Formula; Symmetry; Theory; Calculated band gap [eV]; experimental value
Cd2HgMgSe4; I-42m; r2SCAN+rVV10; 1.11; -
Cd2RbBO3Br2; R32; PBEsol0; 4.78; -
Fe2Sr2O5; Fmmm; r2SCAN+U; 2.10; Fe2Sr2O5 (Ima2): band gap = 2.0 eV (film, optical transmission edge)
VTlCs2Se4; I-42m; HSE06; 2.41; -